Simulation summary

When Mg3MoO6 (space group R3, rhombohedral) is calculated with r²SCAN, the atomic volume is 10.5 Å3/atom. When La2Y2S3 (space group C2/m) is calculated with r2SCAN+rVV10, the resistivity × MFP, worst axis is 37.4 ×10⁻¹⁶ Ω m². We ran HSE on RbAg2FeV2O8 (space group P-3, trigonal) and found that its largest magnitude of the magnetisation integrated over one Fe-centred atomic sphere is 4.08 Bohr magnetons. Experiment gives it an ordered moment of 3.3 μB (for Fe, 1.5 K, neutron powder diffraction). We ran r²SCAN on LaNi3Pt2 (space group Cmmm) and found that its Curie point is 299 K, its magnetic transition temperature (MFA) is 377 K, its ΘCW is 377 K and its magnon bandwidth is 535 meV. We ran r2SCAN+rVV10 on Li2Tl3InBr6 (space group C2/m, monoclinic) and found that its distance to the convex hull is 61 meV per atom, its E_coh is 2.94 eV/atom, its calculated density is 5.65 g cm⁻³ and its E_form (SOC) is -1.075 eV/atom. We ran strained cells' levels (r2SCAN, without spin-orbit coupling) on K2Pd3Se4 (space group Fddd) and found that its hole deformation potential is 1.2 eV. When the point defect F_S in CsSCN (space group Pnma, orthorhombic) (in equilibrium with the competing phases the host would decompose into) is calculated with r2SCAN+rVV10 with HSE06 band edges, the defect formation energy at mid-gap is 2.06 eV. When BiOS (space group I4/mmm, tetragonal) is calculated with HSE, the computed smallest direct gap is 1.76 eV, the computed fundamental gap including spin–orbit effects is 0.93 eV and the computed direct gap Eg,dir with spin-orbit coupling included is 1.55 eV.